HSE06 run on orthorhombic Sr₂PoO₄ in Pbam finished: theoretical energy gap = 2.20 eV
r2SCAN run on triclinic Ti₂Nb₆Mo in P1̄ finished: shear modulus = 43.3 GPa, Young's modulus E = 120 GPa, lateral contraction ratio ν = 0.38, theoretical density = 7.90 g cm⁻³, K = 165 GPa, Ranganathan–Ostoja-Starzewski anisotropy index = 0.41
r²SCAN+rVV10 shifted to the HSE06 gap run on monoclinic MgMoO₄ in C2/c finished: n_b(589 nm) = 2.05, index of refraction at 589 nm for light polarized 51° from the c-axis = 2.14, refractive index at 589 nm for light polarized at 11° to a = 2.30; vs experimental value: MgMoO4 (C2/m): refractive index = 1.82 (powder, at 589 nm, least principal value, grain immersion in white light)
r²SCAN shifted to the HSE06 gap + spin-orbit coupling run on NaLi2AuO2 in Pnnm finished: index of refraction along a at a wavelength of 589 nm = 2.08, n_b(589 nm) = 2.14, n (E ∥ c, λ = 589 nm) = 2.32
r2SCAN run on tetragonal La₂CoN₂ in I4/mmm finished: cell volume per atom = 17.2 A^3/atom
r²SCAN+rVV10 run on TlSmP2Se6 in P21 (remark: 4f levels left out) finished: theoretical energy gap = 1.68 eV
HSE06 run on cubic SrAg₃Co₄O₁₂ in Im3̄ finished: largest sphere-integrated Co moment magnitude = 1.88 μ_B
MACE-MPA-0 (machine-learned potential) run on orthorhombic TaRuPtNi in Pmmm finished: wavenumber of the lowest-lying optical phonon at the Brillouin zone centre (negative if imaginary) = 98.22 cm⁻¹
r²SCAN+U+rVV10 run on triclinic K₂NiI₄ in P1̄ finished: cell volume per atom = 39.1 A^3/atom
r²SCAN with HSE06 band edges run on N-terminated diamond(100)/La interface (remark: this method failed its lab check) finished: electron Schottky barrier = 3.36 eV, hole Schottky barrier = 1.93 eV
PBEsol run on rhombohedral BAl₃Sb₄ in R3m finished: wavenumber of the lowest-lying optical phonon at the Brillouin zone centre (negative if imaginary) = 39.14 cm⁻¹
PBEsol+DMFT run on V2Se in P4/nmm, on the lattice of Ta2Se finished: maximum dynamically screened moment of a d shell in the paramagnetic state = 0.561 μ_B, maximum instantaneous local moment of a d shell = 2.072 μ_B, mass enhancement m*/m = 1.493